Computed values

| compound | symmetry | case | method | remark | result | expt. |
|---|---|---|---|---|---|---|
| tetragonal BaScAu | P4/nmm, tetragonal | - | r2SCAN meta-GGA | - | Sc quadrupolar coupling constant C$_Q$ (absolute value) 11.6 MHz; highest Sc NQR frequency 2.49 MHz | - |
| rhombohedral Li$_3$CuS$_8$ | R$\bar{3}$, rhombohedral | - | r2SCAN meta-GGA | - | reflectance difference between polarizations at 633 nm 4 points; average interband ε$_2$ from 800 to 2500 nm 8.8; ⟨σ$_{abs}$⟩/V over the 700–1350 nm band for a small sphere in H₂O 34.4 μm² per μm³; ⟨σ$_{abs}$⟩/V over the 400–700 nm band for a small sphere in H₂O 10.6 μm² per μm³ | - |
| monoclinic Cd$_2$(SO$_4$)(OH)$_2$ | C2/c, monoclinic | - | r2SCAN meta-GGA | - | electric field gradient V$_{zz}$ at S -0.91 ×10²¹ V/m²; EFG asymmetry parameter η at the S site 0.71; S quadrupolar coupling constant C$_Q$ (absolute value) 1.52 MHz; highest S NQR frequency 0.822 MHz | - |
| tetragonal ordered HgS0.25Se0.25Te0.5 | I-42m | +2.4% uniaxial strain along [110] | Stillinger-Weber (force field) | - | strain-induced change in total energy 2.407 meV atom⁻¹; uniaxial stress σ (positive in tension) 1.095 GPa | - |
| 1T-HfSe2 | P-3m1 | - | vdW-DF3-opt1 | - | lowest Γ-point phonon frequency excluding acoustic modes (imaginary reported as negative) 94.45 1/cm | - |
| trigonal Er$_2$O$_2$(CN$_2$) | P$\bar{3}$m1, trigonal | - | r2SCAN meta-GGA | 4f moments left out | net spin moment 0.00 Bohr magnetons per atom | - |
| CaNb2Ru3 | P4/mmm | - | r2SCAN meta-GGA | - | unscreened plasma energy of the conduction electrons 2.45 eV; ħω of the lowest plasmon 11.11 eV; solar absorptance α$_s$ (opaque) 42 %; luminous transmittance T$_{lum}$ for a 10 nm thin film 16 %; width of the hyperbolic frequency range 0.00 eV; mean interband ε″ (800–2500 nm) 41 | - |
| amorphous Ti60Bi40 oxide | - | - | r2SCAN+rVV10 | a learned potential made the glass | mass per unit volume 6.18 g cm⁻³ | - |
| Ta2CuCS2 | P3m1 | - | DFT (PBEsol) | - | lowest Γ-point phonon frequency excluding acoustic modes (imaginary reported as negative) 91.72 1/cm; basal-plane ρ$_e$-ph at 300 K 29.05 μΩ·cm; 300 K lattice-scattering resistivity along c 164.2 μΩ·cm; electron-phonon mass enhancement parameter λ 0.495; mean free path of electrons at 300 K 4.826 nm | - |
| triclinic copper nitrate | P$\bar{1}$, triclinic | - | r2SCAN + spin-orbit coupling | - | spin magnetisation 0.12 T | - |
| monoclinic Ga$_2$Al$_2$PSb$_3$ | C2, monoclinic | in the Ga$_2$Al$_2$AsSb$_3$ lattice | DFT (PBEsol) | - | Debye temperature derived from elastic moduli 296.8 K | - |
| SnTe$_{0.5}$Se$_{0.5}$ | Pnma, orthorhombic | disordered solid solution | HSE06 hybrid DFT | - | calculated band gap including spin-orbit coupling 0.83 eV; calculated minimum direct band gap 1.30 eV | - |
| Co4AmO8 | C2/m | - | r2SCAN+U | - | mean Co Bader volume 7.1 Å3; mean Am Bader volume 17.5 Å3; mean O Bader volume 12.3 Å3 | - |
| MnO(OH) | Pnma | - | r2SCAN+U | - | mean Mn Bader volume 8.1 Å3; mean O Bader volume 12.9 Å3; mean H Bader volume 1.4 Å3 | - |
| tetragonal ScTiCu$_4$GaAl | P4/mmm, tetragonal | - | DFT (PBEsol) | without LO-TO splitting | maximum zone-center phonon frequency (no LO-TO splitting) 323 1/cm | - |
| trigonal PdAu$_3$Sn$_6$ (11$\bar{2}$0) surface | P3m1, trigonal | slab thickness = 6.8 Å | r2SCAN meta-GGA | - | electronic density of states near the Fermi level (within about 0.2 eV) 0.391 states/eV per atom | - |
| β-CrPO4 | Cmcm | - | PBEsol+U | - | ε$_{inf}$ 4.11; ε$_{ion}$ 4.06; index of refraction 2.03; optical anisotropy Δn 0.050; optical reflectivity at photon energies below E$_g$ 0.115; optical polarizability 7.52 Å³ per formula unit | - |
| perovskite barium tin oxide | - | $\mathrm{Sn_{i}}$ center | HSE06 hybrid DFT | further charges may be stable | E$_{ZPL}$ (hole capture, initial charge +3) 1.58 eV; E$_{rel}$ (h⁺ capture at q = +3) 1.08 eV; mean phonon energy E$_{ph}$ for capture of a hole by the +3 charge state 53 meV; classical barrier ΔE$_b$ for non-radiative hole capture in the +3 charge state 0.06 eV | - |
| amorphous Te$_{54}$S$_{32}$As$_{14}$ | - | - | r2SCAN+rVV10 | a learned potential made the glass | mass per unit volume 4.75 g cm⁻³ | - |
| LiYS2 | I41/amd | +0.8% biaxial strain in the (001) plane | DFT (PBEsol) | - | V/N 20.1 Å3/atom | - |
| MgFeC2O6 | R-3 | - | MACE-MPA-0 (machine-learned potential) | - | elastic stiffness coefficient c$_{44}$ 35.15 GPa; Poisson's ratio (Voigt–Reuss–Hill average) 0.312; longitudinal wave velocity of the polycrystalline aggregate 7.080 km/s; transverse wave speed c$_T$ in a polycrystalline solid 3.702 km/s; Debye temperature derived from elastic moduli 574.5 K | - |
| orthorhombic ScCu$_2$Zn$_{10}$ | Fmmm, orthorhombic | - | r2SCAN meta-GGA | - | DOS at the Fermi level 0.35 per eV per atom | - |
| chalcopyrite zinc silicon phosphide | I$\bar{4}$2d, tetragonal | - | r2SCAN, Reuss's bound at 300 K | - | bulk modulus 91 GPa | bulk modulus 97.5 GPa (powder) |
| hexagonal Ti$_3$ZnC$_2$ | P6$_3$/mmc, hexagonal | - | r2SCAN meta-GGA | - | elastic shear modulus 102 GPa; Young's modulus 250 GPa | - |